DFT results

| crystal | space group | system | method | remark | result | experiment |
|---|---|---|---|---|---|---|
| Hg2AsBr | Pmma, No. 51 | - | r2SCAN+rVV10 | - | EFG tensor eigenvalue Vzz for As 5.14 ×10²¹ V/m²; EFG asymmetry parameter η at the As site 0.44; As NQCC (absolute value) 38.6 MHz; highest-frequency As NQR line 19.9 MHz; EFG tensor eigenvalue Vzz for Br 18.4 ×10²¹ V/m²; EFG asymmetry parameter η at the Br site 0.30 | - |
| Cu5AgAu4 | Pmmm | - | r2SCAN meta-GGA | - | EFG tensor eigenvalue Vzz for Ag -2.44 ×10²¹ V/m²; EFG asymmetry parameter η at the Ag site 0.04 | - |
| ZrPd2Zn2 | C2/m, No. 12 | - | r2SCAN meta-GGA | - | absorptive part of the interband relative permittivity at 0.5 eV 29; absorptive part of the interband relative permittivity at 0.75 eV 29; absorptive part of the interband relative permittivity at 1 eV 30; absorptive part of the interband relative permittivity at 1.25 eV 34; absorptive part of the interband relative permittivity at 1.5 eV 28; absorptive part of the interband relative permittivity at 2 eV 22 | - |
| a-Zr2Al2O7 | - | C_i, mean across sites | HSE06 hybrid DFT | this method failed its lab check; a learned potential made the glass | charge-state transition level (+/2-) referenced to the VBM 3.52 eV; charge-state transition level (+/2-) under the CBM 1.75 eV; charge-state transition level (2+/4-) referenced to the VBM 3.76 eV; charge-state transition level (2+/4-) under the CBM 1.52 eV | - |
| ErZn5 | P6/mmm | - | MGGAC | - | net magnetization 0.50 μB per atom | - |
| Fe2GaCl8 | Cm, No. 8 | - | HSE06 hybrid DFT | - | calculated smallest valence-to-conduction band separation at the same k-point 1.52 eV | - |
| Ag2ZnSiO4 | P21, No. 4 | - | r2SCAN, averaged at 300 K, over all directions | - | mean hole effective mass mh* 3.71 m_e | - |
| ZrIrCu2 | I4/mmm, No. 139 | - | r2SCAN meta-GGA | - | absorptive part of the interband relative permittivity at 0.5 eV 17; absorptive part of the interband relative permittivity at 0.75 eV 12; absorptive part of the interband relative permittivity at 1 eV 8.8; absorptive part of the interband relative permittivity at 1.25 eV 12; absorptive part of the interband relative permittivity at 1.5 eV 14; absorptive part of the interband relative permittivity at 2 eV 20 | - |
| zinc-blende BeTe | - | - | r2SCAN meta-GGA | without LO-TO splitting | highest phonon wavenumber at q = 0 (without LO–TO splitting) 456 cm^-1 | BeTe (F-43m): highest zone-centre phonon 461 cm⁻¹ (film, Raman scattering) |
| Hf2Ni2Au | P4/mbm | (100) surface, 10.4 Å film | DFT (PBEsol) | - | WF 3.79 eV | - |
| CrVO3 | R-3, No. 148 | 300 K | r2SCAN+U | - | phononic part of the thermal conductivity 34 W/m·K; phonon thermal conductivity of the isotopically pure crystal 34 W/m·K; phonon thermal conductivity for a grain size of 100 nm 18 W/m·K; lattice thermal diffusivity 11 mm²/s; heat capacity at constant volume (Cv) 3.04 MJ/(m³ K); anharmonic phonon linewidth as a percentage of phonon frequency (weighted by heat capacity) 0.63 | - |
| beta-Ca(BH4)2 | P42/m, No. 84 | - | r2SCAN meta-GGA | - | B NQCC (absolute value) 0.146 MHz; highest-frequency B NQR line 0.073 MHz | - |
| KPdNpSe3 | Cmcm, No. 63 | - | HSE06 hybrid DFT | - | calculated Eg 0.00 eV | - |
| Ra2PuSnO6 | Fm-3m, No. 225 | - | r2SCAN+U | - | magnetic moment at the Pu site 3.55 Bohr magnetons | - |
| Co5Pd3 | Pmmm | - | r2SCAN meta-GGA | - | volume per atom 12.5 Å3/atom | - |
| Pt4Pd6LiAu | I4/mmm, No. 139 | - | r2SCAN+rVV10 | - | density of states N(E) averaged over approximately EF ± 0.4 eV 1.224 states/eV per atom | - |
| Ho3CoO6 | Cmc21, No. 36 | - | r2SCAN meta-GGA | 4f moments left out; the magnetic order is undecided | net magnetization 0.40 μB per atom | - |
| Na2CaPaF8 | I-4m2, No. 119 | - | r2SCAN shifted to the HSE06 gap | - | static refractive index n(0) 1.46; optical dielectric constant 2.14; RI at 589 nm 1.47; birefringence in the long-wavelength limit 0.014; birefringence value (Δn) at λ = 589 nm 0.016; νd 90 | - |
| orthorhombic YMnO3 | - | - | r2SCAN+U | - | hole effective mass along b 1.9 m_e; mh* (∥ a) 2.6 m_e; hole effective mass along the c axis 4.4 m_e | - |
| Hf2Co2Ag | P4/mbm, No. 127 | - | r2SCAN meta-GGA | - | magnitude of the spin contribution to the cobalt magnetic moment in the presence of SOC 1.22 Bohr magnetons | - |
| BiInO3 | Pnma | - | r2SCANh | - | optical dielectric constant 5.37; minimum optical phonon frequency at q = 0 70 cm^-1; highest zone-centre vibrational frequency including the LO shift 612 cm^-1 | - |
| Lu2SiO5 | P21/c | - | r2SCAN meta-GGA | - | aa component of the lattice thermal conductivity tensor at 300 K (BTE with r2SCAN force constants) 2.96 W/m·K; lattice thermal conductivity along the b axis at 300 K (BTE, r2SCAN) 4.35 W/m·K; lattice contribution to the c-axis thermal conductivity at 300 K from Boltzmann transport theory at the r2SCAN level 3.66 W/m·K; thermal-conductivity-weighted median phonon mean free path at 300 K from r2SCAN BTE calculations 41.3 nm; mean κ_lat at 300 K with no phonon–isotope scattering (r2SCAN phonon BTE) 3.60 W/m·K; fractional four-phonon contribution to the inverse lifetime of heat-carrying phonons at 300 K from Boltzmann transport theory at the r2SCAN level 8.2 % | Lu2SiO5 (monoclinic C, C2/c): thermal conductivity 5.3 W/(m K) (single crystal); Lu2SiO5 (monoclinic, C2/c): thermal conductivity 4.9 W/(m K) (single crystal, 303 K, undoped) |
| ScFeRh2 | Fm-3m, No. 225 | - | r2SCAN meta-GGA | - | DOS at the Fermi level 0.45 per eV per atom | - |
| ScRhNiGa | F-43m | - | HSE06 hybrid DFT | - | minimum optical phonon frequency ω_min at the Γ point (imaginary modes negative) 141.3 cm^-1 | - |